Q: What does GGA-PBE give for A15 trimolybdenum silicide?
A: The atomic volume is 14.8 Å³ per atom.
Measurements on Mo3Si (Pm-3n) find a volume of 14.64 Å³/atom (diffraction).

Task: estimate the r²SCAN result for MnNiP (space group P-62m).
Answer: atomic volume 11.8 Å³ per atom

Task: estimate the GGA-PBEsol result for MgCNi3 (space group Pm-3m).
Answer: atomic volume 10.7 Å³ per atom

Q: What does HSE06+D3 give for tungsten(VI) dichloride dioxide (space group Cc)?
A: The atomic volume is 20.2 Å³ per atom.

Task: estimate the GGA-PBE result for Na2MgSi (space group P63/mmc).
Answer: atomic volume 23.9 Å³ per atom

Q: What does r2SCAN+D3(BJ) give for Hf3S2Se3Te (space group P3m1) (-1.2% biaxial strain parallel to (0001))?
A: The atomic volume is 24.5 Å³ per atom.

Task: estimate the r2SCANh result for Li5TaO5 (space group I-4).
Answer: atomic volume 8.9 Å³ per atom

Q: What does GGA-PBE give for Sc3W2NiSi3 (space group Amm2)?
A: The atomic volume is 16.4 Å³ per atom.

Q: What does r2SCAN+rVV10 give for Hg3BClF3 (space group Cm)?
A: The atomic volume is 20.1 Å³ per atom.

Task: estimate the r2SCAN+rVV10 result for Ti2Au2Cd9 (space group I4/mmm).
Answer: atomic volume 19.8 Å³ per atom

Q: What does GGA-PBEsol give for VTiNbN3 (space group I4mm)?
A: The atomic volume is 9.5 Å³ per atom.

Q: What does r2SCAN+U give for NiMn3O5 (space group Cmcm)?
A: The atomic volume is 10.1 Å³ per atom.

Task: estimate the r²SCAN result for Ni2CuAl (space group Fm-3m).
Answer: atomic volume 11.3 Å³ per atom

Q: What does r2SCAN+U give for Ba2NiMnO6 (space group Fm-3m)?
A: The atomic volume is 12.7 Å³ per atom.

Task: estimate the r²SCAN result for barium manganite (space group Pm-3m).
Answer: atomic volume 11.8 Å³ per atom
In the lab, BaMnO3 (P63/mmc) shows a volume of 13.03 Å³/atom (diffraction).

Q: What does r²SCAN give for BaPbTeO6 (space group P312)?
A: The atomic volume is 16.6 Å³ per atom.

Q: What does r²SCAN give for Li2AgPb (space group F-43m)?
A: The atomic volume is 18.8 Å³ per atom.
As measured, Li2AgPb (F-43m) has a volume of 18.61 Å³/atom (diffraction).

Task: estimate the MACE-MPA-0 (machine-learned potential) result for Sc2TaVO8 (space group I-4).
Answer: atomic volume 11.2 Å³ per atom

Q: What does PET-OMat-S (machine-learned potential) give for MoWO6 (space group P4mm)?
A: The atomic volume is 14.3 Å³ per atom.

Q: What does LDA give for La2PSe (space group P4/mmm)?
A: The atomic volume is 26.4 Å³ per atom.

Q: What does r²SCAN give for LiPt (space group Pm-3m)?
A: The atomic volume is 12.5 Å³ per atom.
Experimentally, LiPt (P-6m2) has a volume of 13.62 Å³/atom (diffraction).

Q: What does r²SCAN give for PrPaO4 (space group I41/amd)?
A: The atomic volume is 13.8 Å³ per atom.

Task: estimate the r2SCAN+rVV10 result for cesium metagermanate (space group C2/m).
Answer: atomic volume 23.8 Å³ per atom
In the lab, Cs2GeO3 (P21/c) shows a volume of 22.51 Å³/atom (diffraction).

Q: What does GGA-PBE give for D022 niobium trialuminide (-2% uniaxial deformation along [110])?
A: The atomic volume is 15.8 Å³ per atom.